Crystal & Space group & System & Theory & Remark & Volume per atom [A^3/atom] & measured \\
\hline
ZrPo & P63/mmc & - & PET-MAD-S 1.6 (machine-learned potential) & - & 26 & volume 24.30 Å³/atom (diffraction) \\
W$_5$Si$_3$ & P4/nmm & - & LDA & - & 14 & - \\
W2Ru5 & R-3m & +2.4% biaxial strain in the (0001) plane & PET-OMat-S (machine-learned potential) & - & 15 & - \\
LaSn$_3$Si$_3$ & Cmc2$_1$ & - & r²SCAN & - & 24 & - \\
rhombohedral Bi2Te3 & R-3m & - & AM05 & it relaxed far from the starting structure & 50 & volume 33.87 Å³/atom (diffraction) \\
K$_2$Zr(C$_2$O$_4$)$_3$·2H$_2$O & C2/c & - & r2SCAN+rVV10 & - & 13 & - \\
LaAcPd$_2$P$_2$ & P-3m1 & - & r²SCAN & - & 22 & - \\
Sr$_2$Mn$_3$(HPO$_4$)$_2$(PO$_4$)$_2$ & P2$_1$/c & - & r2SCAN+U & - & 12 & volume 12.03 Å³/atom (296 K, diffraction) \\
PbZrO3 & Amm2 & - & PBEsol & - & 14 & volume 14.36 Å³/atom (diffraction) \\
Tl2US2F2 & No. 12 & - & r2SCAN+rVV10 & - & 24 & - \\
SrMgAl$_4$ & P6/mmm & +2% uniaxial strain along [11-20] & PET-MAD-S 1.6 (machine-learned potential) & - & 23 & - \\
TaWO$_5$ & C2/c & - & SevenNet-0 (machine-learned potential) & - & 17 & - \\